First-principles data

Within r2SCAN+U, K2Cr(CO3)(PO4) (P2_1/m) is found to have a volume per atom of 15 Å³/atom.
LaAuGa (C2/m) was studied in r²SCAN, where its N(E_F) with SOC equals 0.55 per eV per atom.
ZrMnSn (P6_3/mmc) was studied in r²SCAN, where its Fermi-level DOS projected onto Zr 4d orbitals (per eV per Zr atom) equals 1.11, its Fermi-level DOS projected onto Mn 3d orbitals (per eV per Mn atom) equals 0.57, its Fermi-level DOS projected onto Sn 5s orbitals (per eV per Sn atom) equals 0.009 and its Fermi-level DOS projected onto Sn 5p orbitals (per eV per Sn atom) equals 0.25.
Measurements on ZrCr2 (Fd-3m) find a volume of 15.65 Å³/atom (diffraction). C15 ZrCr2 was studied in GGA-PBE, where its volume per atom equals 15 Å³/atom.